Crystal  Space group  System  Method  Remark  Result  experiment
ordered In$_{0.5}$Al$_{0.5}$N  P3m1, #156  uniaxial strain ε = +1.5% along [0001]  HSE06@PBE  -  theoretical minimum direct energy gap 1.945 eV  In0.5Al0.5N (alloy, wurtzite, P63mc): optical gap 2.56 eV (film, sputtered on sapphire, degenerate n-type 10^20-10^21 cm-3, Burstein-Moss shifted)
Hf$_{2}$MoN$_{3}$  P$\bar{3}$m1, #164  -  PET-OMAD-S (machine-learned potential)  -  lowest optical-branch frequency at the BZ center (negative for an imaginary mode) 102.9 cm^-1  -
2H-silicon carbide  -  +1.6% (11$\bar{2}$0) biaxial strain  GW (G0W0 from PBEsol)  -  theoretical minimum direct energy gap 4.957 eV  unstrained SiC (3C, F-43m): smallest direct gap 6.0 eV (298 K)
MoP  P-6m2  -  LDA  -  ab-plane ρ × λ 12.45 10⁻¹⁶ Ω m²; out-of-plane (c-axis) ρλ product 8.984 10⁻¹⁶ Ω m²  -
Hf$_{3}$B$_{2}$N$_{2}$  R$\bar{3}$m, #166  -  PBEsol, at 300 K with vibrations  -  mean atomic volume at T = 300 K from the PBEsol functional with lattice vibrations 10.81 Å³/atom  -
dolomite (CaMgC$_{2}$O$_{6}$)  -  at p = 4 GPa  HSE06@PBE  -  theoretical minimum direct energy gap 7.763 eV  -
LiAuSn  F-43m  -  r²SCAN  -  lowest principal plasma energy 7.23 eV; solar absorptance of a flat surface 21 %; LSPR quality factor −ε′/ε″ (λ = 633 nm) 2.90; reflectance (633 nm) 86 %; visible light transmission (VLT) at 10 nm film thickness 52 %  -
potassium arsenide  P6$_{3}$/mmc, #194  -  vdW-DF3-opt2  -  heat of formation -0.39 eV atom⁻¹  formation enthalpy -186.2 kJ/mol (298 K)
ZnBN  R$\bar{3}$m, #166  -  r2SCAN+rVV10  -  optical transmission window width above the lowest-energy plasmon 0.11 eV; hyperbolic bandwidth 1.53 eV; CIELAB chroma C*$_{ab}$ 18; L* value 62; CIELAB a* -6; CIE 1976 colour parameter b* -17  -
zinc-blende manganese(II) sulfide  -  -  PBE  -  V/N 20.5 Å³/atom  volume 21.95 Å³/atom (diffraction)
YbScAs$_{2}$  R$\bar{3}$m, #166  -  r²SCAN  -  heat of formation -1.51 eV atom⁻¹  -
Ba$_{3}$MnNbO$_{7}$  I4mm, #107  -  r2SCAN+U  the magnetic order is undecided  max. atomic moment 3.51 Bohr magnetons; saturation magnetization 0.25 T; modulus of the electron spin polarization P(E$_{F}$) 78 %; FM stabilisation energy against the most favourable competing order 0.0 meV per magnetic atom  -